First-principles data

| formula | symmetry | theory | result | expt. |
|---|---|---|---|---|
| yttrium tin sulfide (Y₅SnS₄) | I4/m | r²SCAN | E_above_hull 49 meV atom⁻¹; crystal binding energy relative to isolated atoms 5.53 eV atom⁻¹; DOS at the Fermi level 0.35 per eV per atom; bare Sommerfeld coefficient 8.3 mJ/(mol K²); density 4.99 g/cc; SOC-corrected formation energy -1.959 eV atom⁻¹ | - |
| Ba-Mg-Pd-Zn compound BaMgPd₂Zn₂ | P-3m1 | r²SCAN | E_above_hull 20 meV atom⁻¹; crystal binding energy relative to isolated atoms 3.02 eV atom⁻¹; DOS at the Fermi level 0.44 per eV per atom; bare Sommerfeld coefficient 6.30 mJ/(mol K²); density 6.51 g/cc | - |
| magnesium tantalum selenide (MgTa₄Se₈) | P6₃/mmc | r²SCAN | E_above_hull 0.0 meV atom⁻¹; crystal binding energy relative to isolated atoms 5.17 eV atom⁻¹; DOS at the Fermi level 0.22 per eV per atom; bare Sommerfeld coefficient 6.8 mJ/(mol K²); density 8.12 g/cc; SOC-corrected formation energy -1.034 eV atom⁻¹ | - |
| ordered YIn₀.₂₅Al₀.₇₅ | P4/mmm | r²SCAN | E_above_hull 57 meV atom⁻¹; crystal binding energy relative to isolated atoms 4.18 eV atom⁻¹; DOS at the Fermi level 0.33 per eV per atom; bare Sommerfeld coefficient 1.56 mJ/(mol K²); density 4.74 g/cc | - |
| La-Sc compound LaSc₂ | C2/m | r²SCAN | E_above_hull 76 meV atom⁻¹; crystal binding energy relative to isolated atoms 3.92 eV atom⁻¹; DOS at the Fermi level 1.30 per eV per atom; bare Sommerfeld coefficient 9.21 mJ/(mol K²); density 4.37 g/cc | - |
| LaYB12 | Fm-3m | r²SCAN | E_above_hull 10 meV atom⁻¹; crystal binding energy relative to isolated atoms 6.42 eV atom⁻¹; DOS at the Fermi level 0.12 per eV per atom; bare Sommerfeld coefficient 3.9 mJ/(mol K²); density 4.24 g/cc | - |
| scandium iron aluminum germanide (Sc₂FeAl₄Ge₂) | I4/mmm | r²SCAN | E_above_hull 0.0 meV atom⁻¹; crystal binding energy relative to isolated atoms 4.40 eV atom⁻¹; DOS at the Fermi level 0.38 per eV per atom; bare Sommerfeld coefficient 8.01 mJ/(mol K²); density 4.33 g/cc | - |
| LaMg2Pd2Sn2 | R-3m | r²SCAN | E_above_hull 39 meV atom⁻¹; crystal binding energy relative to isolated atoms 3.85 eV atom⁻¹; DOS at the Fermi level 0.45 per eV per atom; bare Sommerfeld coefficient 7.35 mJ/(mol K²); density 6.87 g/cc; SOC-corrected formation energy -0.697 eV atom⁻¹ | - |
| Y₆As₃PS₂ | C2/m | r²SCAN | E_above_hull 10 meV atom⁻¹; crystal binding energy relative to isolated atoms 5.57 eV atom⁻¹; DOS at the Fermi level 0.26 per eV per atom; bare Sommerfeld coefficient 7.3 mJ/(mol K²); density 5.08 g/cc | - |
| ordered CaGa₀.₅Al₀.₅ | Cmcm | r²SCAN | E_above_hull 19 meV atom⁻¹; crystal binding energy relative to isolated atoms 3.05 eV atom⁻¹; DOS at the Fermi level 0.53 per eV per atom; bare Sommerfeld coefficient 2.48 mJ/(mol K²); density 2.99 g/cc | - |
| Y5Fe2Cu | I4/mcm | r²SCAN | E_above_hull 104 meV atom⁻¹; crystal binding energy relative to isolated atoms 4.19 eV atom⁻¹; DOS at the Fermi level 0.84 per eV per atom; bare Sommerfeld coefficient 15.92 mJ/(mol K²); density 5.26 g/cc | - |
| lanthanum zinc germanide (La₄ZnGe₃) | Pmm2 | r²SCAN | E_above_hull 89 meV atom⁻¹; crystal binding energy relative to isolated atoms 4.41 eV atom⁻¹; DOS at the Fermi level 0.47 per eV per atom; bare Sommerfeld coefficient 8.80 mJ/(mol K²); density 6.37 g/cc | - |
| Ca4AgGa3 | Pmm2 | r²SCAN | E_above_hull 27 meV atom⁻¹; crystal binding energy relative to isolated atoms 2.92 eV atom⁻¹; DOS at the Fermi level 0.61 per eV per atom; bare Sommerfeld coefficient 11.60 mJ/(mol K²); density 3.77 g/cc | - |
| Y-Ni-Ag-In compound Y₃NiAg₂In₃ | P-62m | r²SCAN | E_above_hull 0.0 meV atom⁻¹; crystal binding energy relative to isolated atoms 3.86 eV atom⁻¹; DOS at the Fermi level 0.59 per eV per atom; bare Sommerfeld coefficient 12.42 mJ/(mol K²); density 7.41 g/cc | - |
| Cs3Ag2LaF9 | P-3m1 | r²SCAN | E_above_hull 46 meV atom⁻¹; crystal binding energy relative to isolated atoms 4.10 eV atom⁻¹; DOS at the Fermi level 0.21 per eV per atom; bare Sommerfeld coefficient 7.5 mJ/(mol K²); density 5.17 g/cc | - |
| Mg3PdPt2In3 | P-62m | r²SCAN | E_above_hull 51 meV atom⁻¹; crystal binding energy relative to isolated atoms 3.70 eV atom⁻¹; DOS at the Fermi level 0.31 per eV per atom; bare Sommerfeld coefficient 6.48 mJ/(mol K²); density 9.03 g/cc; SOC-corrected formation energy -0.592 eV atom⁻¹ | - |
| Y2CuSb4 | P-4m2 | r2SCAN+rVV10 | E_above_hull 7 meV atom⁻¹; crystal binding energy relative to isolated atoms 4.23 eV atom⁻¹; DOS at the Fermi level 0.31 per eV per atom; bare Sommerfeld coefficient 5.11 mJ/(mol K²); density 6.92 g/cc; SOC-corrected formation energy -0.806 eV atom⁻¹ | - |
| Sr-Pd-Ga compound Sr₃Pd₂Ga₂ | Pbcm | r²SCAN | E_above_hull 4 meV atom⁻¹; crystal binding energy relative to isolated atoms 3.40 eV atom⁻¹; DOS at the Fermi level 0.58 per eV per atom; bare Sommerfeld coefficient 9.59 mJ/(mol K²); density 5.68 g/cc | - |
| Sr₃Ni₆Sb₄P₂ | Immm | r²SCAN | E_above_hull 63 meV atom⁻¹; crystal binding energy relative to isolated atoms 4.02 eV atom⁻¹; DOS at the Fermi level 0.63 per eV per atom; bare Sommerfeld coefficient 22.2 mJ/(mol K²); density 6.68 g/cc; SOC-corrected formation energy -0.673 eV atom⁻¹ | - |
| Mn-Ni-Sn compound Mn₅Ni₈Sn₃ | R-3m | r²SCAN | E_above_hull 22 meV atom⁻¹; crystal binding energy relative to isolated atoms 4.19 eV atom⁻¹; DOS at the Fermi level 0.56 per eV per atom; bare Sommerfeld coefficient 21.1 mJ/(mol K²); density 8.55 g/cc; SOC-corrected formation energy -0.238 eV atom⁻¹ | - |
| strontium americium osmium oxide (Sr₂AmOsO₆) | P2₁/c | r²SCAN | E_above_hull 4 meV atom⁻¹; crystal binding energy relative to isolated atoms 5.66 eV atom⁻¹; DOS at the Fermi level 0.03 per eV per atom; bare Sommerfeld coefficient 0.7 mJ/(mol K²); density 8.24 g/cc; SOC-corrected formation energy -2.586 eV atom⁻¹ | - |
| Ba-La-Ag compound BaLa₃Ag₄ | P4/mmm | r²SCAN | E_above_hull 45 meV atom⁻¹; crystal binding energy relative to isolated atoms 3.39 eV atom⁻¹; DOS at the Fermi level 0.77 per eV per atom; bare Sommerfeld coefficient 14.48 mJ/(mol K²); density 7.05 g/cc | - |
| Sc-Ga-Bi compound Sc₂GaBi | Cmcm | r²SCAN | E_above_hull 56 meV atom⁻¹; crystal binding energy relative to isolated atoms 4.01 eV atom⁻¹; DOS at the Fermi level 0.45 per eV per atom; bare Sommerfeld coefficient 4.24 mJ/(mol K²); density 6.48 g/cc; SOC-corrected formation energy -0.702 eV atom⁻¹ | - |
| gold indium phosphide (AuInP₂) | C2/m | r²SCAN | E_above_hull 84 meV atom⁻¹; crystal binding energy relative to isolated atoms 3.33 eV atom⁻¹; DOS at the Fermi level 0.20 per eV per atom; bare Sommerfeld coefficient 1.84 mJ/(mol K²); density 7.54 g/cc; SOC-corrected formation energy -0.192 eV atom⁻¹ | - |
| gallium tin oxide (GaSnO₂) | R-3m | r²SCAN | E_above_hull 131 meV atom⁻¹; crystal binding energy relative to isolated atoms 4.47 eV atom⁻¹; DOS at the Fermi level 0.10 per eV per atom; bare Sommerfeld coefficient 0.96 mJ/(mol K²); density 6.90 g/cc; SOC-corrected formation energy -1.520 eV atom⁻¹ | - |
| Ga-Al compound Ga₂Al | Cmmm | r²SCAN | E_above_hull 117 meV atom⁻¹; crystal binding energy relative to isolated atoms 2.97 eV atom⁻¹; DOS at the Fermi level 0.36 per eV per atom; bare Sommerfeld coefficient 2.52 mJ/(mol K²); density 5.45 g/cc | - |
| tantalum vanadium phosphide (TaV₂P) | Cmcm | r²SCAN | E_above_hull 0.0 meV atom⁻¹; crystal binding energy relative to isolated atoms 5.95 eV atom⁻¹; DOS at the Fermi level 0.49 per eV per atom; bare Sommerfeld coefficient 4.60 mJ/(mol K²); density 9.39 g/cc; SOC-corrected formation energy -0.774 eV atom⁻¹ | - |
| V4CrCo | P4/mmm | r²SCAN | E_above_hull 50 meV atom⁻¹; crystal binding energy relative to isolated atoms 4.54 eV atom⁻¹; DOS at the Fermi level 0.75 per eV per atom; bare Sommerfeld coefficient 10.68 mJ/(mol K²); density 6.94 g/cc | - |
| rhodium platinum germanide (RhPt₂Ge₃) | R-3c | r²SCAN | E_above_hull 77 meV atom⁻¹; crystal binding energy relative to isolated atoms 5.20 eV atom⁻¹; DOS at the Fermi level 0.40 per eV per atom; bare Sommerfeld coefficient 5.70 mJ/(mol K²); density 11.8 g/cc; SOC-corrected formation energy -0.443 eV atom⁻¹ | - |
| Ba2Cu2Al | Immm | r²SCAN | E_above_hull 66 meV atom⁻¹; crystal binding energy relative to isolated atoms 3.20 eV atom⁻¹; DOS at the Fermi level 0.79 per eV per atom; bare Sommerfeld coefficient 9.30 mJ/(mol K²); density 5.03 g/cc | - |
| Pt-Al compound PtAl | C2/m | r²SCAN | E_above_hull 76 meV atom⁻¹; crystal binding energy relative to isolated atoms 5.67 eV atom⁻¹; DOS at the Fermi level 0.18 per eV per atom; bare Sommerfeld coefficient 0.82 mJ/(mol K²); density 12.62 g/cc; SOC-corrected formation energy -1.004 eV atom⁻¹ | PtAl (P213): Sommerfeld coefficient = 0.86 mJ/(mol K²) (roughly, at low temperatures, from the heat capacity, on a single crystal); PtAl (P213): density = 12.8 g/cm³ (X-ray), formation enthalpy = -47.95 kcal/mol (298 K) |
| MnCr2VTe6 | R3 | r2SCAN+rVV10 | E_above_hull 64 meV atom⁻¹; crystal binding energy relative to isolated atoms 3.54 eV atom⁻¹; DOS at the Fermi level 0.48 per eV per atom; bare Sommerfeld coefficient 11.2 mJ/(mol K²); density 6.38 g/cc; SOC-corrected formation energy -0.442 eV atom⁻¹ | - |